Task: estimate the r2SCAN+rVV10 result for Al2PBr3 (space group P21/m).
Answer: calculated band gap 2.57 eV

Task: estimate the DFT-PBEsol result for 3R-CuLaO2.
Answer: density 5.501 g/cm³, mean distance to the nearest neighbour 1.952 Å, lattice constant a 3.819 Å and mean distance from the La site to its 6 nearest neighbours 2.424 Å
Experimentally, CuLaO2 (R-3m) has a = 3.833, c = 17.092 Å (delafossite).

Q: What does PBE0+D3(BJ) give for tetragonal BaO12Sn2Sr3Zr2 (space group No. 107)?
A: The calculated band gap is 5.06 eV.

Task: estimate the DFT-PBEsol result for a (11-20)-oriented rhombohedral B2NP surface (space group No. 160) (slab thickness = 4.3 Å).
Answer: work function 5.50 eV

Task: estimate the r2SCAN+rVV10 result for BaGa2As2O7 (space group R32).
Answer: net magnetic moment 0.00 μB/atom

Task: estimate the DFT (r2SCAN) result for monoclinic ClLi7N2 (space group No. 15).
Answer: net magnetic moment 0.00 μB/atom

Task: estimate the GFN1-xTB (tight binding) result for hexagonal SiSn (space group No. 187) (ε_biax = +2.25% in the (0001) plane).
Answer: energy relative to the unstrained cell 9.803 meV/atom and mean in-plane stress, positive in tension 2.435 GPa

Q: What does DFT-PBEsol give for rock-salt yttrium monosulphide (space group No. 225) (+1% [110] uniaxial strain) (remark: without LO-TO splitting)?
A: The highest zone-center phonon frequency is 299 cm-1.

Q: What does DFT (r2SCAN) give for monoclinic CaN2V (space group No. 11)?
A: The calculated band gap is 0.21 eV.

Q: What does r2SCAN+rVV10 give for rhombohedral AgGeLi3 (space group No. 166)?
A: The density is 4.39 g/cm³, the energy above competing phases is 26 meV/atom, the cohesive energy is 2.70 eV/atom and the states at Fermi level is 0.24 per eV per atom.

Task: estimate the r2SCAN+rVV10 result for Cs3RbO2 (space group R-3m).
Answer: net magnetic moment 0.00 μB/atom

Q: What does DFT (r2SCAN) give for LaRh5 (space group P6/mmm)?
A: The net magnetic moment is 0.00 μB/atom.

Task: estimate the rSCAN result for tetragonal Al5TaTiW (space group No. 123).
Answer: density of states within about 0.2 eV of the Fermi level 0.484 states/eV per atom

Task: estimate the DFT (LDA) result for tetragonal CaO6PbSn2 (space group No. 123) (external pressure of 4 GPa).
Answer: calculated band gap 1.05 eV

Task: estimate the DFT (r2SCAN) result for monoclinic GeSiTiZr (space group No. 6) (SL with (m, n) = (1, 1)).
Answer: density of states within about 0.4 eV of the Fermi level 0.346 states/eV per atom

Q: What does DFT (r2SCAN) give for tetragonal Rh5Tc (space group No. 123)?
A: The formation energy is -0.06 eV/atom.

Task: estimate the r2SCAN+rVV10 result for tetragonal Ba2Sb3Zn2 (space group No. 139).
Answer: width of the hyperbolic range of photon energy 0.69 eV, chroma C* 4, lightness L* 69, redness a* 0.00, yellowness b* -4 and least plasma energy over polarisations 0.69 eV

Q: What does DFT-PBE give for a (101)-oriented orthorhombic platinum digermanide surface (space group No. 58)?
A: The surface energy is 0.70 J/m2.

Q: What does DFT (r2SCAN) give for rhombohedral N5Sc3Ti2 (space group No. 166)?
A: The density is 4.76 g/cm³, the energy above competing phases is 2 meV/atom, the cohesive energy is 6.63 eV/atom and the states at Fermi level is 0.27 per eV per atom.

Task: estimate the rev-vdW-DF2 result for monoclinic BaBiPo2Te (space group No. 11).
Answer: volume 37.8 Å³/atom

Task: estimate the hybrid DFT (HSE06) result for osarsite (OsAsS) (space group P21/c).
Answer: calculated least direct gap 1.63 eV

Task: estimate the PBEsol with the coupling to phonons result for Li2CoH4 (space group I4/mmm).
Answer: Sommerfeld coefficient γ 1.61 mJ/(mol K²)

Task: estimate the DFT (r2SCAN) result for tetragonal Pt2U (space group No. 139).
Answer: volume 19.7 Å³/atom
When Pt2U (Cmcm) is measured, the volume is 18.61 Å³/atom (diffraction).

Q: What does r2SCAN+rVV10 give for monoclinic S4Se2Sn3 (space group No. 12)?
A: The formation energy is -0.49 eV/atom.